[PET-OMAD-S (machine-learned potential)] Nb3Sb [Pm-3n, no. 223], at 8 GPa: lowest optical phonon at the zone centre (negative if imaginary) = 116.6 cm⁻¹, mean linear thermal expansion coefficient at 300 K = 7.246 10⁻⁶/K, mean Grüneisen parameter at 300 K = 1.935, heat capacity at constant pressure at 300 K = 95.00 J/(mol K), entropy at 298.15 K = 123.88 J/(mol K) [expt.: Nb0.75Sb0.25 (alloy, Pm-3n) at ambient pressure: heat capacity 24.45 J/(mol K) (300 K, heat-pulse calorimetry)]
[PBEsol+DMFT] Sr6FeCoC8 [P-1], on the lattice of Ba6FeCoC8: electronic heat capacity coefficient γ = 52.78 mJ/(mol K²)
[r²SCAN] layered perovskite MoSr2O4: energy above hull = 0.0 meV/atom, cohesive energy = 5.69 eV/atom, states at Fermi level = 0.14 per eV per atom, unenhanced Sommerfeld coefficient = 2.24 mJ/(mol K²), density = 5.61 g/cm³ [expt.: Sommerfeld coefficient 11.97 mJ/(mol K²) (below 10 K, by heat-pulse calorimetry, on a polycrystal)]
[r²SCAN] Rh4SrSi4 [P4_2/nmc, no. 137]: energy above hull = 96 meV/atom, cohesive energy = 5.52 eV/atom, states at Fermi level = 0.43 per eV per atom, unenhanced Sommerfeld coefficient = 9.09 mJ/(mol K²), density = 7.11 g/cm³
[PBEsol+DMFT] Co3Cu4 [R3m]: electronic heat capacity coefficient γ = 58.982 mJ/(mol K²)
[PBEsol+DMFT] Co3FeSc2 [R-3m, no. 166]: electronic heat capacity coefficient γ = 45.660 mJ/(mol K²)
[r²SCAN] calcium indium oxide (CaIn2O4) [Fd-3m, no. 227]: vibrational entropy (50 K) = 9.8 J/(mol K), vibrational entropy (100 K) = 35.0 J/(mol K), vibrational entropy (200 K) = 94.5 J/(mol K), vibrational entropy (298 K) = 146.3 J/(mol K), vibrational entropy (600 K) = 254.8 J/(mol K), vibrational entropy (1000 K) = 340.9 J/(mol K)
[r²SCAN+rVV10] Au2BaGeSe4 [I222, no. 23]: isochoric heat capacity (50 K) = 96.8 J/(mol K), isochoric heat capacity (100 K) = 148.8 J/(mol K), isochoric heat capacity (200 K) = 182.4 J/(mol K), isochoric heat capacity (298 K) = 191.2 J/(mol K), isochoric heat capacity (600 K) = 197.6 J/(mol K), isochoric heat capacity (1000 K) = 198.4 J/(mol K)
[r²SCAN] Ti4CuC3 [P63/mmc]: energy above hull = 83 meV/atom, cohesive energy = 6.43 eV/atom, states at Fermi level = 0.47 per eV per atom, unenhanced Sommerfeld coefficient = 8.96 mJ/(mol K²), density = 5.24 g/cm³
[r²SCAN+rVV10] Mn3Te8 [R-3, no. 148]: energy above hull = 40 meV/atom, cohesive energy = 3.06 eV/atom, states at Fermi level = 0.38 per eV per atom, unenhanced Sommerfeld coefficient = 9.9 mJ/(mol K²), density = 6.32 g/cm³, formation energy with spin-orbit coupling = -0.293 eV/atom
[r²SCAN] Pd3VTi4 [P4/mmm, no. 123]: energy above hull = 44 meV/atom, cohesive energy = 4.87 eV/atom, states at Fermi level = 0.92 per eV per atom, unenhanced Sommerfeld coefficient = 17.28 mJ/(mol K²), density = 7.55 g/cm³
[r²SCAN] Al5GaNi6 [Cmmm, no. 65]: energy above hull = 5 meV/atom, cohesive energy = 4.69 eV/atom, states at Fermi level = 0.39 per eV per atom, unenhanced Sommerfeld coefficient = 11.0 mJ/(mol K²), density = 6.55 g/cm³
[PBEsol+DMFT] rutile vanadium(IV) oxide (VO2) [P4_2/mnm, no. 136], +4.5% shear, axes [001] and [100]: electronic heat capacity coefficient γ = 20.568 mJ/(mol K²)
[r²SCAN, quasi-harmonic to first order, at constant pressure, with the electrons' part, if any] indium tellurate (In2TeO6) [P321, no. 150]: heat capacity at constant pressure at 300 K by r2SCAN = 169.2 J/(mol K)
[r²SCAN+U] Fe2Mo3O12 [Pbcn]: isochoric heat capacity (50 K) = 65 J/(mol K), isochoric heat capacity (100 K) = 151 J/(mol K), isochoric heat capacity (200 K) = 260 J/(mol K), isochoric heat capacity (298 K) = 314 J/(mol K), isochoric heat capacity (600 K) = 384 J/(mol K), isochoric heat capacity (1000 K) = 408 J/(mol K)
[r²SCAN] YAu2Si [Pnma]: energy above hull = 0.0 meV/atom, cohesive energy = 4.66 eV/atom, states at Fermi level = 0.30 per eV per atom, unenhanced Sommerfeld coefficient = 2.84 mJ/(mol K²), density = 11.15 g/cm³, formation energy with spin-orbit coupling = -0.783 eV/atom
[r²SCAN+rVV10] Ba4Pt [Cmce]: energy above hull = 0.0 meV/atom, cohesive energy = 3.44 eV/atom, states at Fermi level = 0.55 per eV per atom, unenhanced Sommerfeld coefficient = 6.50 mJ/(mol K²), density = 4.71 g/cm³, formation energy with spin-orbit coupling = -0.405 eV/atom
[PET-OMat, harmonic, on a structure that the potential relaxed and DFT didn't] RuZn3O5 [Pmm2, no. 25]: ratio of the lowest phonon gap's upper edge to its lower (1 if there is no gap) by a learned potential = 1, zero-point energy by a learned potential = 61.6 meV per atom, vibrational entropy at 298 K by a learned potential = 186.3 J/(mol K)
[r²SCAN+U] HfPtNiO6 [P4_2nm, no. 102]: vibrational entropy (50 K) = 12.6 J/(mol K), vibrational entropy (100 K) = 44.1 J/(mol K), vibrational entropy (200 K) = 114.3 J/(mol K), vibrational entropy (298 K) = 175.5 J/(mol K), vibrational entropy (600 K) = 310.5 J/(mol K), vibrational entropy (1000 K) = 419.4 J/(mol K)
[r²SCAN] Pt11Zr9 [I4/m, no. 87]: energy above hull = 98 meV/atom, cohesive energy = 6.78 eV/atom, states at Fermi level = 0.57 per eV per atom, unenhanced Sommerfeld coefficient = 26.8 mJ/(mol K²), density = 13.29 g/cm³, formation energy with spin-orbit coupling = -1.080 eV/atom
[r²SCAN] In5CrHf [P4/mmm, no. 123]: energy above hull = 85 meV/atom, cohesive energy = 3.16 eV/atom, states at Fermi level = 0.35 per eV per atom, unenhanced Sommerfeld coefficient = 5.88 mJ/(mol K²), density = 8.56 g/cm³, formation energy with spin-orbit coupling = -0.044 eV/atom
[r²SCAN] Zn3Nb2Ti3 [Immm, no. 71]: energy above hull = 60 meV/atom, cohesive energy = 4.05 eV/atom, states at Fermi level = 0.70 per eV per atom, unenhanced Sommerfeld coefficient = 13.20 mJ/(mol K²), density = 6.75 g/cm³
[GGA-PBEsol] IrTaSi [F-43m, no. 216]: lowest optical phonon at the zone centre (negative if imaginary) = 201.6 cm⁻¹, mean linear thermal expansion coefficient at 300 K = 4.796 10⁻⁶/K, mean Grüneisen parameter at 300 K = 1.493, heat capacity at constant pressure at 300 K = 68.55 J/(mol K), entropy at 298.15 K = 85.26 J/(mol K), mean electronic relative permittivity = 17.71
[r²SCAN] VWMo [Amm2]: energy above hull = 10 meV/atom, cohesive energy = 6.20 eV/atom, states at Fermi level = 0.42 per eV per atom, unenhanced Sommerfeld coefficient = 2.94 mJ/(mol K²), density = 12.29 g/cm³, formation energy with spin-orbit coupling = -0.097 eV/atom